K2Cd2(SO4)3 (langbeinite type, P213, Z = 4, 443.5 K, average unit cell parameter, high-temperature phase) by measurement -> unit cell volume 1083 Å³
Fe2RuGe (alloy, disordered inverse Heusler (XA, Hg2CuTi type), F-43m, 16 atoms per cell, 300 K, neutron powder diffraction) by measurement -> unit cell volume 203.2 Å³
ReP2O7 (cubic, Pa-3, Z = 4) by measurement -> unit cell volume 500.6 Å³
Zn(OH)2 (trigonal C6 type, P-3m1, 5 atoms per cell, high-pressure form) by measurement -> unit cell volume 40.98 Å³
KZnH5C2P2O6 (P-1, Z = 4, 293 K, diffraction) by measurement -> unit cell volume 760.1 Å³
SmBa2Cu3O6 (tetragonal, P4/mmm, 12 atoms per cell, oxygen-deficient) by measurement -> unit cell volume 178.3 Å³
C20H17ClN2O4 (P1, 44 atoms per cell, 296 K, diffraction) by measurement -> unit cell volume 452.9 Å³
SrTa2Bi2O9 (Cmc21, Z = 4, diffraction) by measurement -> unit cell volume 763.6 Å³
LuVO4 (zircon type, I41/amd, 24 atoms per cell) by measurement -> unit cell volume 307.5 Å³
NbS2 (rhombohedral, R3m, hexagonal axes, 9 atoms per cell) by measurement -> unit cell volume 171 Å³
BaSc3AgS6 (Pnma, Z = 8, diffraction) by measurement -> unit cell volume 1958 Å³
V3Sn (cubic, Pm-3n, 8 atoms per cell) by measurement -> unit cell volume 120.6 Å³